DFT results

According to DFT-r2SCAN, GaAl3As4 [P-43m, no. 215] has a η_Q(As) of 0.00, a modulus of the arsenic nuclear quadrupole coupling e²Qq/h of 37.9 MHz and a max. NQR freq. (As) of 19.0 MHz. At the DFT-r2SCAN level, CaYPt4In2 [P-6m2] shows an interband ε_2 at 0.5 eV of 104, an interband ε_2 at 0.75 eV of 50, an interband ε_2 at 1 eV of 37, an interband ε_2 at 1.25 eV of 25, an interband ε_2 at 1.5 eV of 15 and an interband ε_2 at 2 eV of 12. At the r2SCAN+rVV10 level, Nb2PtS6 [C2/m, no. 12] shows a plasma frequency ω_p of 2.21 eV, an RMS Fermi velocity of 5.49 ×10⁵ m/s, a ρ_0λ product of 56.2 ×10⁻¹⁶ Ω m², a smallest principal plasma frequency of 0.21 eV, a largest intraband plasma frequency of 3.63 eV and a ρ × λ (best axis) of 21.3 ×10⁻¹⁶ Ω m². At the r2SCAN+rVV10 level, Y2ScZrSb4 [P2/m, no. 10] shows an atomic volume of 27.0 Å3/atom. As measured, Sm2O3 (C2/m) has a volume of 14.97 Å³/atom (diffraction). At the DFT-r2SCAN level, Sm2O3 [P-3m1] shows an atomic volume of 14.7 Å3/atom. According to r2SCAN with HSE06 band edges, substitutional gold on the gallium site (Au(Ga)) in beta-Ga2O3 [C2/m, no. 12] (4i, frac. coords. 0.34 0 0.19, growth conditions minimizing the defect's E_form) has a charge-state +2 formation energy (E_F at the VB maximum) of -0.47 eV, a charge-state +1 formation energy (E_F at the VB maximum) of 0.98 eV, a charge-state 0 formation energy (E_F at the VB maximum) of 3.24 eV, a charge-state -1 formation energy (E_F at the VB maximum) of 6.51 eV and a charge-state -2 formation energy (E_F at the VB maximum) of 10.05 eV. At the DFT-r2SCAN level, YScAgAu [P4mm, no. 99] shows an unscreened free-electron (Drude) plasma energy of 4.69 eV, a smallest principal value of unscreened ħω_p of 3.74 eV, a lowest-energy plasmon of 11.42 eV, a LSPR quality factor −ε′/ε″ (λ = 633 nm) of 0.55, a solar absorptance at zero transmittance of 40 % and a T_lum (film thickness 10 nm) of 53 %. At the DFT-r2SCAN level, Pb4Zr3TiO12 [Pm, no. 6] shows a formation energy relative to the convex hull of 31 meV atom⁻¹, a cohesive energy per atom of 6.02 eV atom⁻¹, a mass density of 7.84 g/cm^3 and a SOC-corrected formation energy of -2.601 eV atom⁻¹. At the r2SCAN+rVV10 with HSE06 band edges level, cubic RbBr (110) deposited on tetragonal CuInSe2 (110) shows a ΔE_v (RbBr relative to CuInSe2) of -2.63 eV and a ΔE_c (RbBr relative to CuInSe2) of 1.99 eV. At the DFT-r2SCAN level, Sc4GeAsS2 [P2/m] shows a compression modulus of 91 GPa. At the DFT-r2SCAN level, MoCu3 [Fm-3m] shows a theoretical band-gap energy of 0.00 eV. At the TASK level, Cu2ZnSnS4 [I-4] shows a theoretical lowest direct bandgap of 0.873 eV. At the DFT-r2SCAN level, Ti8In4BN3 [P-3m1, no. 164] shows a reflectance at a wavelength of 450 nm of 51 %, a reflectance at a wavelength of 550 nm of 53 %, a reflectance at a wavelength of 633 nm of 52 % and a reflectance at a wavelength of 650 nm of 53 %. According to DFT-HSE06, GaBAs2 [R3m, no. 160] (2.5 GPa) has a theoretical band-gap energy of 0.97 eV. According to r2SCAN+rVV10, C4H8Br2CdN8 [P21/c] has a density-of-states mass of conduction electrons of 0.74 m_e, an effective density of states in the conduction band at room temperature of 1.6e+19 cm^-3, an energy distance from the lowest conduction band to the next of 0.11 eV, a hole effective mass of 1.3 m_e, a hole DOS mass m_dh of 4.9 m_e and a N_V (300 K) of 2.7e+20 cm^-3. According to r2SCAN+rVV10, hexagonal Y5Ge3 (10-10) deposited on rhombohedral AlF3 (11-20) has a shortest interatomic distance across the interface of 2.19 Å and a dipole-induced potential shift at the interface of -2.63 eV. According to PET-MAD-S 1.6 (machine-learned potential), CaCu2Zn2 [I4/mmm] has a G_Hill of 20.30 GPa, a VRH Young's modulus of 55.68 GPa, a C11 of 92.81 GPa, a C12 of 52.54 GPa, a C13 of 67.48 GPa and a C33 of 90.75 GPa. At the DFT-r2SCAN level, Ag2HgSnSTe3 [Cm] (-1.6% biaxial strain in the (010) plane) shows a theoretical band-gap energy of 0.15 eV. At the DFT-r2SCAN level, LiSrP [P-6m2, no. 187] ((11-20)-plane biaxial strain: -1.2%) (remark: without LO-TO splitting) shows a maximum zone-center phonon frequency (no LO-TO splitting) of 441 cm^-1. At the DFT-r2SCAN level, PdSi3P4 [I-42m, no. 121] shows a shear modulus μ of 57.4 GPa, a Young's modulus (Y) of 147 GPa, a negative ratio of transverse to axial strain of 0.28, a mass density of 3.58 g/cm^3, a bulk modulus of 110 GPa and an A_U of 0.41. At the DFT-r2SCAN level, Ca3CrN4 [Pmn2_1, no. 31] (remark: elastically unstable) shows a single-crystal elastic constant C44 of 54.2 GPa, a single-crystal elastic constant C55 of 56.5 GPa and a single-crystal elastic constant C66 of -8.9 GPa. According to r2SCAN+rVV10, BaAs [C2/m] has an occupation n_5p per Ba atom of 6.0, an occupied Ba 5p band center relative to the valence band maximum of -14.03 eV, an occupation n_4s per As atom of 1.8, an occupied As 4s band center relative to the valence band maximum of -10.34 eV, an occupation n_4p per As atom of 4.5 and an occupied As 4p band center relative to the valence band maximum of -2.40 eV. According to r2SCAN+rVV10, Rb2LiTaSe4 [Fddd] has an occupation n_4p per Rb atom of 6.0, an occupied Rb 4p band center relative to the valence band maximum of -10.66 eV, an occupation n_5d per Ta atom of 3.7, an occupation n_4p per Se atom of 4.8 and an occupied Se 4p band center relative to the valence band maximum of -1.74 eV. According to DFT-r2SCAN, KPaOS2 [P4/mmm, no. 123] has a formation energy relative to the convex hull of 0.0 meV atom⁻¹, a cohesive energy per atom of 5.58 eV atom⁻¹, a mass density of 4.84 g/cm^3 and a SOC-corrected formation energy of -2.398 eV atom⁻¹.